DFT results

Formula, Symmetry, Method, Cell volume per atom [Å³/atom], experiment
trigonal ScTlS2O8, "P-3m1, no. 164", HSE06, 16.4, -
orthorhombic Pt6Pd5Si (platinum palladium silicide), "Cmmm, no. 65", PET-OMat-S (machine-learned potential), 15.2, -
Si, Ia-3, MS0, 18.2, volume 18.26 Å³/atom (diffraction)
GaAl3N3P, Amm2, PET-OMat-S+D3(BJ) (machine-learned potential), 12.7, -